| Compound | Space group | Case | lab value | Theory | Remark | Result |
|---|---|---|---|---|---|---|
| Hf2TiPd4As4 (hafnium titanium palladium arsenide) | Pm | - | - | r2SCAN + spin-orbit coupling | The undoped crystal's own electrons and holes change the coefficient by 10 μV/K or more up to 10²⁰ per cm³ at 300 K, up to 10²¹ at 600 K and up to 10²¹ at 900 K, and the second set's often at heavier doping and lower temperature too. Those values hang on the overlap, and on giving electrons and holes the same relaxation time. r2SCAN can close a real gap. HSE06 gives these bands no gap | intrinsic Seebeck coefficient at 300 K with DOS scattering 18 μV/K; intrinsic Seebeck coefficient at 600 K with DOS scattering 26 μV/K; intrinsic Seebeck coefficient at 900 K with DOS scattering 33 μV/K |
| intermetallic BaRhSn | P213 | - | - | DFT-r2SCAN | - | ε″ (interband, 0.5 eV) 28; ε″ (interband, 0.75 eV) 12; ε″ (interband, 1 eV) 9.9; ε″ (interband, 1.25 eV) 15; ε″ (interband, 1.5 eV) 18; ε″ (interband, 2 eV) 17 |
| ZnTe0.375S0.625–Cd0.375Zn0.625S heterointerface on a (001) ZnSe substrate | - | - | - | HSE06 + spin-orbit coupling | - | conduction band step from ZnTe0.375S0.625 to Cd0.375Zn0.625S -0.434 eV; valence band step from Cd0.375Zn0.625S to ZnTe0.375S0.625 1.037 eV; calculated band gap Eg of ZnTe0.375S0.625 2.031 eV; calculated band gap Eg of Cd0.375Zn0.625S 2.634 eV |
| wurtzite BeO | P63mc | interstitial Be | - | DD-RSH-CAM | further charges may be stable | PL FWHM (300 K, hole capture, initial charge +1) 1.20 eV |
| NiCl2·6H2O | C2/m | - | - | r2SCAN+U+rVV10 | - | shortest O–H distance 0.97 Å; shortest Ni–O distance 2.06 Å; shortest H–Cl distance 2.12 Å |
| GdOCl | P4/nmm | - | - | DFT-HSE06 | - | largest atomic spin magnetic moment 6.847 μB |
| NbPo2 | R3m | - | - | r2SCAN+rVV10 | - | electronic density of states at the Fermi level N(EF) 0.22 per eV per atom |
| MoTe | P63/m | - | - | r2SCAN+rVV10 | - | density ρ 7.05 g/cm3; E_compound − E_competing phases 3 meV/atom; atomisation energy per atom 4.50 eV per atom; density of states at the Fermi level 0.38 per eV per atom |
| intermetallic SrPd2Al3 | Cmcm | - | - | DFT-r2SCAN | - | real part of the dielectric constant at a wavelength of 633 nm -1.2; Im(ε) at 633 nm 14 |
| intermetallic YNiCuSn | F-43m | - | - | DFT-r2SCAN | - | ε″ (interband, 0.5 eV) 21; ε″ (interband, 0.75 eV) 25; ε″ (interband, 1 eV) 30; ε″ (interband, 1.25 eV) 26; ε″ (interband, 1.5 eV) 32; ε″ (interband, 2 eV) 20 |
| beta-KBiSe2 | - | on the r2SCAN+rVV10 structure | KBiSe2 (alloy, Fm-3m): band gap 0.84 eV (diffuse reflectance) | DD-r2SCANH with spin-orbit coupling | - | calculated lowest direct bandgap 1.69 eV |
| Ba4TiSb4 (barium titanium antimonide) | P42/nmc | substitutional Nb on the Ti site (Nb(Ti)) | - | r2SCAN+rVV10 with HSE06 band edges | further charges may be stable | zero-phonon line energy E_ZPL for capture of a hole by the defect with charge 0 0.88 eV; reorganisation energy λ for hole capture by a centre of charge 0 0.18 eV; avg. phonon energy (h⁺ capture at q = 0) 17 meV; Eem (radiative h⁺ capture, initial charge 0) 0.70 eV |
| Sr3TiO5 (strontium titanium oxide) | I4/mcm | (111) face, half a layer of Sr2Ti2 termination above SrO3, from the bulk band edges | - | DFT-r2SCAN | - | surface electron affinity -0.56 eV |
| V2O3 (vanadium oxide) | P-1 | - | - | r2SCAN+U shifted to the HSE06 gap | - | static index of refraction (electronic only) 2.36; ion-clamped dielectric constant 5.56; RI at 589 nm 2.54; static electronic birefringence 0.159; birefringence (λ = 589 nm) 0.241; direct optical absorption onset E_onset at 1 μm⁻¹ 2.69 eV |
| CdNpMoO6 (cadmium neptunium molybdenum oxide) | P42nm | - | - | r2SCAN+U | - | electric field gradient Vzz at Cd -5.99 ×10²¹ V/m²; electric field gradient asymmetry η at the cadmium nucleus 0.98; electric field gradient Vzz at Mo -9.36 ×10²¹ V/m²; electric field gradient asymmetry η at the molybdenum nucleus 0.50; unsigned quadrupole coupling constant (QCC) of Mo 4.98 MHz; highest-frequency Mo NQR line 1.43 MHz |
| Sc3Rh2Si3 (scandium rhodium silicide) | Cmcm | - | - | DFT-r2SCAN | - | mean imaginary dielectric constant ε₂ due to interband transitions at wavelengths of 800 to 2500 nm 29 |